Formula  Space group  System  Theory  Remark  Result  experiment
Ti₇C  R3m  -  PBEsol, harmonic  -  ratio of the lowest phonon gap's upper edge to its lower (1 if there is no gap) by PBEsol 1.1; zero-point energy by PBEsol 48.4 meV per atom; vibrational entropy at 298 K by PBEsol 203.2 J/(mol K)  -
Ba₂Pd  R3̄m  -  a learned potential, harmonic, at constant volume, on a structure that the potential relaxed and DFT didn't  -  harmonic heat capacity at 298 K by a learned potential 74.1 J/(mol K)  -
Al  Fm-3m  at 12 GPa  DFT-PBEsol  -  mean linear thermal expansion coefficient at 300 K 10.89 10⁻⁶/K; mean Grüneisen parameter at 300 K 1.727; heat capacity at constant pressure at 300 K 22.29 J/(mol K); entropy at 298.15 K 22.01 J/(mol K)  Al (Fm-3m) at ambient pressure: linear thermal expansion coefficient = 23.5 10⁻⁶/K (99.8% purity), Grüneisen parameter = 2.17 (298 K, from thermal expansion data), standard entropy = 6.769 cal/(mol K) (298.1 K, low-temperature calorimetry); Al (fcc, Fm-3m) at ambient pressure: heat capacity = 24.3 J/(mol K) (298 K)
RhIrCuSn  F-43m  element: Sn  r2SCAN, harmonic, at constant volume  -  harmonic heat capacity at 298 K by r2SCAN 95.2 J/(mol K)  -
Pd₃Rh  Pm3̄m  -  DFT-PBEsol  -  mean linear thermal expansion coefficient at 300 K 9.732 10⁻⁶/K; mean Grüneisen parameter at 300 K 2.268; heat capacity at constant pressure at 300 K 101.80 J/(mol K); entropy at 298.15 K 138.88 J/(mol K)  -
YScCu2  Fm-3m  -  DFT-PBEsol  -  mean Grüneisen parameter at 300 K 1.581; heat capacity at constant pressure at 300 K 100.32 J/(mol K); entropy at 298.15 K 163.80 J/(mol K)  -
HfOS  P213  -  PET-OMAD-S (machine-learned potential)  -  lowest optical phonon at the zone centre (negative if imaginary) 100.9 cm⁻¹; mean linear thermal expansion coefficient at 300 K 6.397 10⁻⁶/K; mean Grüneisen parameter at 300 K 1.214; heat capacity at constant pressure at 300 K 62.64 J/(mol K); entropy at 298.15 K 70.32 J/(mol K)  -
TaGa3  I4/mmm  -  PET-OMAD-S (machine-learned potential)  -  lowest optical phonon at the zone centre (negative if imaginary) 95.38 cm⁻¹; mean linear thermal expansion coefficient at 300 K 17.02 10⁻⁶/K; thermal expansion coefficient across the c axis at 300 K 16.66 10⁻⁶/K; thermal expansion coefficient along the c axis at 300 K 17.74 10⁻⁶/K; mean Grüneisen parameter at 300 K 2.629; heat capacity at constant pressure at 300 K 99.24 J/(mol K)  -
HoAl₂  Fd3̄m  -  PBEsol, quasi-harmonic to first order, at constant pressure  -  heat capacity at constant pressure at 300 K by PBEsol 71.1 J/(mol K)  -
InGaAlAs₃  Imm2  -  PET-OMAD-S (machine-learned potential)  -  lowest optical phonon at the zone centre (negative if imaginary) 53.53 cm⁻¹; mean linear thermal expansion coefficient at 300 K 4.165 10⁻⁶/K; mean Grüneisen parameter at 300 K 0.487; heat capacity at constant pressure at 300 K 139.08 J/(mol K); entropy at 298.15 K 206.82 J/(mol K)  -
γ-Zn3(PO4)2  P21/c  element: Zn  a learned potential, harmonic, on a structure that the potential relaxed and DFT didn't  -  ratio of the lowest phonon gap's upper edge to its lower (1 if there is no gap) by a learned potential 1.16; zero-point energy by a learned potential 86.9 meV per atom; vibrational entropy at 298 K by a learned potential 237 J/(mol K); mean frequency of Zn's vibrations by a learned potential 181 cm⁻¹; root-mean-square displacement of Zn along one axis at 298 K by a learned potential 0.095 Å  Zn3(PO4)2 (phase not stated): standard entropy = 237 J/(mol K) (298 K)
Hf2Ni2SnGe  P-4m2  -  PET-OMAD-S (machine-learned potential)  -  mean linear thermal expansion coefficient at 300 K 8.420 10⁻⁶/K; mean Grüneisen parameter at 300 K 1.546; heat capacity at constant pressure at 300 K 142.68 J/(mol K); entropy at 298.15 K 196.50 J/(mol K)  -
ordered K₀.₂Li₀.₈Br  P2₁  -  a learned potential, harmonic, on a structure that the potential relaxed and DFT didn't  -  ratio of the lowest phonon gap's upper edge to its lower (1 if there is no gap) by a learned potential 1.06; zero-point energy by a learned potential 32.4 meV per atom; vibrational entropy at 298 K by a learned potential 76.8 J/(mol K)  -
CuAu-ordered Ga2PAs  P-4m2  -  DFT-PBEsol  -  entropy at 298.15 K 118.64 J/(mol K)  -
YAlGe  Cmcm  -  PBEsol, quasi-harmonic to first order, at constant pressure  -  heat capacity at constant pressure at 300 K by PBEsol 72.0 J/(mol K)  -
α-lithium oxide (Li2O)  -  -  DFT-PBE  -  lowest optical phonon at the zone centre (negative if imaginary) 424.7 cm⁻¹; mean linear thermal expansion coefficient at 300 K 21.58 10⁻⁶/K; mean Grüneisen parameter at 300 K 1.441; heat capacity at constant pressure at 300 K 54.87 J/(mol K); entropy at 298.15 K 38.49 J/(mol K)  linear thermal expansion coefficient = 33.6 10⁻⁶/K (298 to 1273 K), heat capacity = 54.1 J/(mol K) (298 K), standard entropy = 37.57 J/(mol K) (298 K)
DyHg  Pm3̄m  -  PET-OMat, quasi-harmonic to first order, at constant pressure, on a structure that the potential relaxed and DFT didn't  -  heat capacity at constant pressure at 300 K by a learned potential 50.8 J/(mol K)  -
chalcopyrite copper gallium sulfide (CuGaS2)  -  -  DFT-PBEsol  -  lowest optical phonon at the zone centre (negative if imaginary) 84.50 cm⁻¹; mean linear thermal expansion coefficient at 300 K 7.449 10⁻⁶/K; mean Grüneisen parameter at 300 K 0.965; heat capacity at constant pressure at 300 K 90.12 J/(mol K); entropy at 298.15 K 117.52 J/(mol K)  linear thermal expansion coefficient = 7.7 10⁻⁶/K, heat capacity = 89.2 J/(mol K) (single crystal)
Li2CoAlO4  C2/m  -  r2SCAN+U, harmonic, at constant volume  -  harmonic heat capacity at 298 K by r2SCAN+U 136.0 J/(mol K)  -
RuSbAs  Pmn2₁  -  r2SCAN, quasi-harmonic to first order, at constant pressure  -  heat capacity at constant pressure at 300 K by r2SCAN 70.5 J/(mol K)  -
NaCl-type cesium fluoride (CsF)  -  at 1 GPa  PET-OMAD-S (machine-learned potential)  -  mean linear thermal expansion coefficient at 300 K 28.88 10⁻⁶/K; mean Grüneisen parameter at 300 K 1.622; heat capacity at constant pressure at 300 K 50.50 J/(mol K); entropy at 298.15 K 90.98 J/(mol K)  CsF (Fm-3m) at ambient pressure: linear thermal expansion coefficient = 31.7 10⁻⁶/K, Grüneisen parameter = 1.49 (expansion), heat capacity = 50.7 J/(mol K) (298 K), standard entropy = 92.8 J/(mol K) (298 K)
β-cristobalite SiO2  I-42d  -  PET-OMAD-S (machine-learned potential)  doubtful: the k-mesh, or the interpolation on it, may be too coarse  mean linear thermal expansion coefficient at 300 K 13.31 10⁻⁶/K; thermal expansion coefficient across the c axis at 300 K 18.57 10⁻⁶/K; thermal expansion coefficient along the c axis at 300 K 2.799 10⁻⁶/K; mean Grüneisen parameter at 300 K 0.503; heat capacity at constant pressure at 300 K 45.90 J/(mol K); entropy at 298.15 K 43.38 J/(mol K)  SiO2 (P3221): linear thermal expansion coefficient = 7.5 10⁻⁶/K (along c, 298.15 K, fit to critically evaluated published measurements); SiO2 (alpha, P3121): heat capacity = 44.43 J/(mol K) (298 K), standard entropy = 41.84 J/(mol K) (298 K); SiO2 (amorphous, fused quartz fiber): linear thermal expansion coefficient = 0.5 10⁻⁶/K; SiO2 (quartz, P3121): linear thermal expansion coefficient = 14 10⁻⁶/K (in the basal plane, typical value), Grüneisen parameter = 0.667 (thermal Grüneisen parameter)
B2AlN3  P3m1  -  PET-OMAD-S (machine-learned potential)  -  entropy at 298.15 K 37.998 J/(mol K)  -
CrFe2SnGe2  Cmmm  -  a learned potential, harmonic, on a structure that the potential relaxed and DFT didn't  -  ratio of the lowest phonon gap's upper edge to its lower (1 if there is no gap) by a learned potential 1; zero-point energy by a learned potential 35.3 meV per atom; vibrational entropy at 298 K by a learned potential 183.6 J/(mol K)  -
lutetium phosphate (LuPO4)  Cmcm  -  PBEsol, quasi-harmonic to first order, at constant pressure  -  heat capacity at constant pressure at 300 K by PBEsol 102.0 J/(mol K)  LuPO4 (I41/amd): heat capacity = 99.72 J/(mol K) (298.15 K, fit to adiabatic and drop calorimetry)
MnP-type platinum silicide (PtSi)  -  -  DFT-PBEsol  -  mean linear thermal expansion coefficient at 300 K 8.546 10⁻⁶/K; mean Grüneisen parameter at 300 K 1.998; heat capacity at constant pressure at 300 K 46.10 J/(mol K); entropy at 298.15 K 62.06 J/(mol K)  linear thermal expansion coefficient = 14 10⁻⁶/K (298 K)
CsAgCl₂  P4/mbm  temperature: 300  self-consistent phonons (a learned potential corrected by r2SCAN+rVV10, on DFT's structure as the potential relaxed it when warm)  -  vibrational entropy at 300 K by SCPH in a potential corrected to r2SCAN 194.4 J/(mol K)  -
L12 PdCu₃  -  -  DFT-PBEsol  -  mean linear thermal expansion coefficient at 300 K 12.59 10⁻⁶/K; mean Grüneisen parameter at 300 K 2.064; heat capacity at constant pressure at 300 K 97.40 J/(mol K); entropy at 298.15 K 130.80 J/(mol K)  -
K₂Zn₂AlAs₃  P3m1  -  r2SCAN, harmonic, at constant volume  -  harmonic heat capacity at 298 K by r2SCAN 188.8 J/(mol K)  -
SrCa₂Hg  Cmcm  -  a learned potential, harmonic, on a structure that the potential relaxed and DFT didn't  -  ratio of the lowest phonon gap's upper edge to its lower (1 if there is no gap) by a learned potential 1; zero-point energy by a learned potential 17.8 meV per atom; vibrational entropy at 298 K by a learned potential 192.0 J/(mol K)  -
ordered Al₀.₅In₀.₅N  Cm  -  PET-OMAD-S (machine-learned potential)  -  mean linear thermal expansion coefficient at 300 K 3.386 10⁻⁶/K; mean Grüneisen parameter at 300 K 0.711; heat capacity at constant pressure at 300 K 35.54 J/(mol K); entropy at 298.15 K 33.78 J/(mol K)  -
rocksalt strontium oxide (SrO)  -  -  DFT (LDA)  -  mean linear thermal expansion coefficient at 300 K 11.23 10⁻⁶/K; mean Grüneisen parameter at 300 K 1.553; heat capacity at constant pressure at 300 K 45.28 J/(mol K); entropy at 298.15 K 53.06 J/(mol K)  linear thermal expansion coefficient = 13.7 10⁻⁶/K (NaCl type, 273 to 573 K), Grüneisen parameter = 1.68 (NaCl structure, thermodynamic), heat capacity = 45.8 J/(mol K) (300 K), standard entropy = 54.4 J/(mol K) (298 K)